First-principles data

orthorhombic vanadium(III) oxide (Iba2), (111)-oriented surface, top layer 3 O, then 2 O | r2SCAN+U | calculated band gap energy at the crystal face 0.66 eV
rhombohedral Ti2PTe2 (R-3m) | r2SCAN+rVV10 | ΔH_f -1.04 eV/atom
monoclinic KCuMgSe2 (P2/c) | r2SCAN+rVV10 shifted to the HSE06 gap | refractive index at 589 nm in a direction 26° from the a axis 2.24 | refractive index at 589 nm at 48° to the c axis 2.26 | refractive index at 589 nm for light polarized along b 2.26
stannite-type CZGSe, +2% biaxial strain in the (001) plane, other dimensions held | HSE06 | calculated E_g^dir 0.766 eV | strain energy 7.424 meV per atom | mean in-plane stress (negative in compression) 2.619 GPa; vs measured: unstrained Cu2ZnGeSe4 (I-4): band gap 1.38 eV (powder, diffuse reflectance)